Simulation summary

Q: What does DFT (r2SCAN) give for morinite (NaCa₂Al₂(PO₄)₂(OH)F₄·2H₂O)?
A: The C44 is 51.7 GPa, the C55 is 44.6 GPa, the C66 is 41.8 GPa, the C15 is -0.8 GPa, the C25 is 3.6 GPa and the C35 is -3.9 GPa.

Q: What does r²SCAN+U give for the actinium nickel gallium oxide Ac₃Ni₂GaO₉ in P-3m1?
A: The net spin moment is 0.13 μB/atom.

Q: What does DFT (r2SCAN) give for a neutral vacancy on the Mn sublattice in manganese gallium carbide Mn₃GaC in Pm-3m (Mn-rich)?
A: The formation energy without structural relaxation is 1.56 eV and the total moment difference (final − initial) is 4.1 Bohr magnetons.

Q: What does r²SCAN+rVV10 with HSE06 band edges give for a vacancy on the Bi sublattice in bismuth gallium telluride BiGaTe in Cm (at (0, 0, 0) on Wyckoff site 2a, growth optimized to form this defect)?
A: The defect formation enthalpy with the Fermi energy at midgap is 1.24 eV.

Task: estimate the r²SCAN+rVV10 result for a (11-23) slab of Ta-W compound Ta₇W in R-3m.
Answer: vacuum work function 4.28 eV

Q: What does LDA+U give for the barium uranium manganese sulfide Ba₂UMnS₆ in Fm-3m (+1.5% uniaxial deformation along [110])?
A: The net spin moment is 0.50 μB/atom.

Task: estimate the DFT (r2SCAN) result for the strontium terbium oxide SrTb₂O₄ in Pnma (temp. 300 K).
Answer: median heat-carrier speed in the least thermally conductive direction 2.1 km/s and median phonon lifetime (heat-carrying modes, minimum-κ direction) 13 ps

Q: What does r²SCAN+U give for LiFeCr4O8 in F-43m (at 300 K)?
A: The wavenumber below which modes carry 50% of the heat in a polycrystal with 100 nm grains is 122 cm⁻¹ and the wavenumber below which modes carry 90% of the heat in a polycrystal with 100 nm grains is 255 cm⁻¹.

Q: What does r²SCAN+U give for the rubidium cerium mercury iodide RbCeHg₂I₈ in P-1?
A: The per-atom electron population of the occupied Rb(4p) states is 6.0, the barycentre of the filled part of the Rb 4p band referenced to the valence band edge E_v is -10.38 eV, the per-atom electron population of the occupied Ce(5d) states is 1.7, the per-atom electron population of the occupied Ce(4f) states is 1.2, the barycentre of the filled part of the Ce 4f band referenced to the valence band edge E_v is -0.06 eV and the per-atom electron population of the occupied Hg(5d) states is 10.

Task: estimate the r²SCAN+rVV10+SOC result for ordered LaTe₀.₅S₀.₅ in R-3m.
Answer: formation energy per atom -2.18 eV per atom

Q: What does DFT (r2SCAN) give for CrZn3 in I4/mmm?
A: The N(E) within ~0.2 eV of E_F is 0.417 states/eV per atom, the spin polarization around the Fermi energy is -16.51 % and the largest single-site spin moment (m_max) is 3.489 Bohr magnetons.

Task: estimate the r²SCAN with HSE06 band edges result for Sn-site Al in strontium tin oxide Sr₆SnO₈ in Fm-3m (in the growth limit that most favours this defect) (remark: further charges may be stable).
Answer: E_form at the VBM (q = +1) 1.63 eV, E_form at the VBM (q = 0) 2.33 eV and E_form at the VBM (q = -1) 3.90 eV

Q: What does DFT-PBEsol give for neutral C at an interstitial site in β-Hg (32-atom simulation cell)?
A: The maximum displacement of a host atom from its unrelaxed position is 0.445 angstrom.

Task: estimate the r²SCAN+rVV10 result for Tl2ZnSiTe4 in I-42m.
Answer: average Bader volume of Tl 28.4 Å³, average Bader volume of Zn 16.3 Å³, average Bader volume of Si 15.9 Å³ and average Bader volume of Te 38.2 Å³

Task: estimate the r²SCAN+rVV10 with HSE06 band edges result for F on S's site in 1T-HfS2 in P-3m1 (in the growth that favours it most) (remark: further charges may be stable).
Answer: defect formation enthalpy with the Fermi energy at midgap 0.27 eV

Task: estimate the DFT (r2SCAN) result for LaRhAs2 in R-3m.
Answer: mean net atomic charge of La from Bader analysis 1.54 e, mean net atomic charge of Rh from Bader analysis -0.21 e and mean net atomic charge of As from Bader analysis -0.66 e

Task: estimate the DFT (r2SCAN) result for the rubidium rhodium iridium selenide Rb₃Rh₂IrSe₆ in C2/m.
Answer: valence-band separation E_v1 − E_v2 0.14 eV

Q: What does r²SCAN+SOC give for p-type transport in strontium bismuth tantalum oxide SrBi₂Ta₂O₉ in Aea2?
A: The thermopower at 600 K for a doping level of 1e+18 cm⁻³ is 804 μV/K, the thermopower at 600 K for a doping level of 1e+19 cm⁻³ is 606 μV/K, the thermopower at 600 K for a doping level of 1e+20 cm⁻³ is 407 μV/K and the thermopower at 600 K for a doping level of 1e+21 cm⁻³ is 208 μV/K.

Q: What does r²SCAN+rVV10 give for the yttrium indium selenide Y₈InSe₄ in I4/m?
A: The DOS(E_F) is 0.50 per eV per atom.

Q: What does r²SCAN+rVV10 give for P63/mmc Mg(0001) on I4/mmm In(101)?
A: The work of separation W_sep is 1.15 J m⁻², the d_min (film–substrate) is 2.92 angstrom and the Φ(Mg) − Φ(In) is -0.0742 eV.

Task: estimate the DFT (r2SCAN) result for the Pd-Au-Bi compound PdAuBi₂ in P-3m1.
Answer: volume-normalised absorption cross-section of a small spherical particle in water over 400–700 nm 15 μm²/μm³ and volume-normalised absorption cross-section of a small spherical particle in water over 700–1350 nm 3.1 μm²/μm³

Task: estimate the DFT (r2SCAN) result for Ti3Au2Al3 in Pmmm.
Answer: Ti 3d partial density of states at the Fermi level per eV per Ti atom 0.72, Au 5d partial density of states at the Fermi level per eV per Au atom 0.094 and Al 3p partial density of states at the Fermi level per eV per Al atom 0.15

Q: What does DFT (r2SCAN) give for BiNbO4 in C2/c?
A: The theoretical smallest direct gap including spin–orbit coupling (SOC) is 2.78 eV.
When BiNbO4 (P-1) is measured, the band gap is 3.36 eV (powder, diffuse reflectance).

Task: estimate the r²SCAN+rVV10 result for the lanthanum mercury technetium oxide LaHgTc₂O₈ in P-3m1.
Answer: volume 21.0 Å3/atom

Task: estimate the DFT (r2SCAN) result for the Au-In-Ga compound Au₂InGa₂ in P6₃/mmc.
Answer: formation energy per atom -0.27 eV per atom

Task: estimate the DFT (r2SCAN) result for TaVCrRu in P4mm.
Answer: compression modulus 254 GPa

Q: What does DFT (r2SCAN) give for KScS2 in R-3m?
A: The formation energy per atom is -2.03 eV per atom.

Q: What does r²SCAN+rVV10 give for a (10-1) slab of lithium bismuth niobium oxide LiBi₄Nb₃O₁₄ in C2/c?
A: The surface energy σ is 0.90 J m⁻².

Task: estimate the r²SCAN+rVV10 result for Sr₂HgSbP in Cmc2₁.
Answer: shortest Hg–P bond length 2.68 angstrom, shortest Sr–P bond length 2.97 angstrom and shortest Hg–Sb bond length 3.00 angstrom

Q: What does DFT (r2SCAN) give for Ti2GaN in P63/mmc?
A: The modulus of elasticity in shear is 120 GPa and the E is 292 GPa.

Task: estimate the DFT (r2SCAN) result for ordered SrMg₀.₅Zn₁.₅Pd₂ in P-4m2.
Answer: volume-normalised absorption cross-section of a small spherical particle in water over 400–700 nm 28 μm²/μm³ and volume-normalised absorption cross-section of a small spherical particle in water over 700–1350 nm 4.7 μm²/μm³

Q: What does hybrid DFT (HSE06) give for SbSeO in I4/mmm (fixed BiSeO cell)?
A: The lowest optical-branch frequency at the BZ center (negative for an imaginary mode) is -172.0 cm⁻¹.